Computed values

We ran a hybrid's calculation of manganese's light (HSE06 ΔSCF on r2SCAN+U's structure, scaled to measurement) on CaGeF6 (space group R-3) and found that its emission energy Eem of Mn²⁺ is 2.43 eV.
When Ca4Nb2O9 (space group P21/c) is calculated with a hybrid's calculation of manganese's light (HSE06 ΔSCF on r2SCAN+U's structure, scaled to measurement), the emission energy Eem of Mn²⁺ is 1.7 eV.